Computed values

Within r2SCAN+rVV10 with HSE06 band edges, K on Ba's site in Ba2AsSe3Br in Pnma (site 4c at 0.13 0.25 0.14, in the growth that favours it most) (remark: further charges may be stable) is found to have an E_f(q = 0, EF = E_VBM) of 0.59 eV and an E_f(q = -1, EF = E_VBM) of 1.06 eV.
ZrAuIn intermetallic in No. 216 was studied in r²SCAN (remark: signs depend on the cell's orientation), where its r41^ion equals -0.28 pm/V.
the terbium indium germanide Tb₂InGe₂ in No. 127 was studied in r²SCAN, where its cell volume per atom equals 22.8 Å^3/atom. Experimentally, Tb2InGe2 (P4/mbm) has a volume of 22.50 Å³/atom (120 K, diffraction).
Ca2Pt2Si in C2/c was studied in r²SCAN, where its CIE L* equals 76, its CIE 1976 a* coordinate equals 1, its b* coordinate in CIELAB colour space equals 3 and its C*ab equals 3.
the praseodymium phosphide PrP₅ in No. 11 was studied in r²SCAN (remark: 4f levels left out), where its E_hull equals 0.0 meV/atom and its calculated density equals 3.73 g/cm³.
A thin film exposing the (010) face of WPt₂ intermetallic (roughly 8 Å in thickness, outermost Pt sites occupied by Ir) was studied in PBEsol, where its mean nearest-neighbour distance equals 2.649 Å, its thickness between the outermost atoms equals 5.760 Å and its dNN between a substituted site and the rest of the film equals 2.635 Å.
Within r2SCAN+rVV10, C12H17NO4 in P-1 is found to have a per-atom electron population of the occupied N(2p) states of 1.9 and an occupied N 2p band center relative to the valence band maximum of -7.82 eV.
La₂Ag₃Au₄ intermetallic in No. 69 was studied in r²SCAN, where its PDOS(EF) of lanthanum 5d orbitals per eV per atom of La equals 1.08, its PDOS(EF) of lanthanum 4f orbitals per eV per atom of La equals 0.11, its PDOS(EF) of silver 4d orbitals per eV per atom of Ag equals 0.071 and its PDOS(EF) of gold 5d orbitals per eV per atom of Au equals 0.065.